DFT results

1. CuRhSnS4 (Imma), (011) surface, ending in half a plane of Sn over Cu: r2SCAN isotropic part of the surface stress tensor (positive for tension) 0.2 N/m
2. monoclinic Nb$_3$O$_7$F (Cm): r2SCAN Nb–O nearest-neighbor distance 1.78 Å, Nb–F nearest-neighbor distance 2.12 Å
3. cubic ScRuNiAl (F$\bar{4}$3m): LDA mean atomic volume 13.6 Å^3/atom
4. Bi3O3S (R-3): r2SCAN bulk modulus B 30 GPa
5. CdTe (001) covered by NbSi$_2$: r²SCAN with HSE06 band edges (remark: this method failed a lab check: a barrier's change between two contacts on one III–V crystal; this method failed a lab check: a barrier's change between two nitrides or other such compounds on Si or Ge) Schottky barrier to the conduction band 0.52 eV, Schottky barrier to the valence band 0.72 eV
6. monoclinic Ra$_2$Cu(PO$_4$)$_2$ (C2/m): r2SCAN magnitude of the spin contribution to the copper magnetic moment in the presence of SOC 0.68 μ_B
7. ScTi2Co3 (P4/mmm), (110) surface, 8.4 Å film: r²SCAN+rVV10 (remark: doubtful) work function Φ 4.20 eV
8. rhombohedral GaF$_3$ (0001) covered by tetragonal CuAl$_2$ (110): r²SCAN+rVV10 minimum interfacial distance 1.82 Å, interfacial dipole shift -2.94 eV
9. PdSi2P3 (Imm2): r2SCAN real part of the dielectric function at 633 nm 15, Im(ε) at 633 nm 5.5
10. orthorhombic La$_2$Te$_2$S (Cmc2$_1$): HSE06 calculated electronic band gap 1.85 eV
11. orthorhombic Nb$_2$PtAu$_2$ (Immm): r2SCAN enthalpy of formation -0.35 eV per atom
12. InB3P4 (P-4m2): MACE-MPA-0 (machine-learned potential) G$_{VRH}$ 41.51 GPa, modulus of elasticity (Hill average) 110.3 GPa, single-crystal elastic constant C11 188.0 GPa, single-crystal elastic constant C12 36.27 GPa, single-crystal elastic constant C13 87.96 GPa, single-crystal elastic constant C33 174.8 GPa
13. tetragonal MnAgZn$_6$ (P4/mmm): r2SCAN ρλ along the worst axis 12.8 ×10⁻¹⁶ Ω m², current spin polarisation P 48 %
14. orthorhombic MgIrSn$_2$ (Cmcm): HSE06 (remark: doubtful: it includes the strain energy of another functional's geometry) enthalpy of formation -0.43 eV per atom
15. zinc blende CoN: MACE-MPA-0 (machine-learned potential) mean atomic volume 9.5 Å^3/atom
16. orthorhombic PdCu$_2$Ga$_3$ (Pmc2$_1$): r2SCAN (remark: metallic, and in good metals electrons carry most of the heat) B/G ratio 2.48, compressional wave velocity 4.51 km/s, transverse elastic wave velocity v$_t$ 2.31 km/s, Debye-averaged speed of sound 2.59 km/s, T$_D$ 318 K, κ$_L$,min 0.87 W m⁻¹ K⁻¹
17. tetragonal MgTiIn$_2$(102) surface (P4/mmm): r²SCAN+rVV10 surface energy σ 0.92 J/m2
18. BaLuCuFeO5 (P4mm): r²SCAN+U mean atomic volume 12.7 Å^3/atom [measured: volume 12.58 Å³/atom (diffraction)]
19. tetragonal SrMnBiF (P4/nmm): r2SCAN modulus of elasticity in shear 26 GPa, Young's modulus (Y) 66 GPa
20. Pb2STe (C2/m): SevenNet-l3i5 (machine-learned potential) elastic-constant Debye temperature T$_D$ 171.8 K
21. orthorhombic VNb$_2$TaO$_8$ (Imm2): PBEsol (remark: not the ground state) total magnetic moment per atom 0.24 μB/atom
22. rhombohedral NaLi$_2$TlF$_6$ (R3): r2SCAN energy above the convex hull 29 meV per atom, E$_{coh}$ 3.82 eV per atom, density 5.04 g/cm3, ΔE$_f$ with SOC -2.653 eV per atom
23. monoclinic PbTiO$_3$ (P2$_1$/m): r2SCAN mean atomic volume 15.3 Å^3/atom [measured: PbTiO3 (P4mm): volume 12.68 Å³/atom (298 K, diffraction)]
24. cubic Na$_6$HgBr$_6$Cl$_2$ (Fm$\bar{3}$m): r²SCAN+rVV10 calculated lowest direct bandgap including spin-orbit interaction 2.34 eV